Computed values

Ti$_2$WB$_2$ (P4/mbm, no. 127) by WC (remark: doubtful: it includes the strain energy of another functional's geometry) -> formation energy from the elements -0.68 eV/atom
KBC (P$\bar{6}$m2, no. 187) by HSE06 (remark: doubtful: it includes the strain energy of another functional's geometry) -> formation energy from the elements 0.25 eV/atom
V$_4$Mo$_2$Ge$_3$C$_3$ (C2/c, no. 15) by r2SCAN -> formation energy from the elements -0.38 eV/atom
Ru$_3$PtZn (C2/c, no. 15) by r2SCAN -> formation energy from the elements 0.02 eV/atom
δ′-dititanium nitride by r2SCAN+rVV10 (remark: doubtful: it includes the strain energy of another functional's geometry) -> formation energy from the elements -1.50 eV/atom [lab value: Ti2N (P42/mnm): formation enthalpy = -397.4 kJ/mol, or -1.373 eV/atom (handbook value quoted as experimental)]
tetragonal potassium superoxide (I4/mmm, no. 139) by r2SCAN+D4 -> formation energy from the elements -0.97 eV/atom [lab value: formation enthalpy = -285 kJ/mol (298 K, Kubaschewski thermochemical tables)]
platinum silicide (PtSi) (Cmcm, no. 63) by r2SCAN-L -> formation energy from the elements -0.49 eV/atom [lab value: PtSi (Pnma): formation enthalpy = -120 kJ/mol (298.15 K)]
Bi$_4$Te$_3$S$_3$ (R3m, no. 160) by vdW-DF-cx -> formation energy from the elements -0.32 eV/atom
C$_9$H$_{11}$Cl$_3$N$_2$O$_3$ (P$\bar{1}$, no. 2) by r2SCAN+rVV10 -> formation energy from the elements -0.32 eV/atom
La$_6$Si$_2$BiTe$_3$ (C2/m, no. 12) by r2SCAN+rVV10 -> formation energy from the elements -1.46 eV/atom
UCo (I2$_1$3, no. 199) by r2SCAN -> formation energy from the elements -0.13 eV/atom
Pd$_2$Cu$_7$Sn$_3$ (P3m1, no. 156) by PBEsol -> formation energy from the elements -0.12 eV/atom
VNbC$_2$ (R$\bar{3}$m, no. 166) by PBEsol -> formation energy from the elements -0.54 eV/atom
HfTiZr$_2$S$_2$Se$_6$ (P1, no. 1) by r2SCAN+D3(BJ) -> formation energy from the elements -1.57 eV/atom
ZrTaNb$_2$N$_4$ (Pmm2, no. 25) by MACE-MPA-0 (machine-learned potential) -> formation energy from the elements -1.25 eV/atom
Sc$_2$Rh$_4$ZnIn (P4/mmm, no. 123) by r2SCAN -> formation energy from the elements -0.87 eV/atom
Hf$_3$Co$_2$V$_2$Si$_5$ (Pmm2, no. 25) by SevenNet-0 (machine-learned potential) -> formation energy from the elements -0.28 eV/atom
YPu$_4$O$_{10}$ (I4/m, no. 87) by r2SCAN -> formation energy from the elements -3.55 eV/atom
Hf2NiN (Cmcm) by r2SCAN -> formation energy from the elements -1.14 eV/atom
TeCl4 (C2/c) by r2SCAN+D3 -> formation energy from the elements -0.79 eV/atom [lab value: formation enthalpy = -77.2 kcal/mol (298 K)]
Tl$_3$AsS$_4$ fangite by optB86b-vdW -> formation energy from the elements -0.32 eV/atom
V6WMo (P4/mmm) by RPA@r2SCAN -> formation energy from the elements -0.04 eV/atom
Sc4Zn3Al (R-3m) by r2SCAN -> formation energy from the elements -0.43 eV/atom
Cu$_3$AsS$_4$ (I$\bar{4}$2m, no. 121) by r2SCAN -> formation energy from the elements -0.29 eV/atom [lab value: Cu3AsS4 (Pmn21): formation enthalpy = -172.2 kJ/mol (powder, 298 K, EMF)]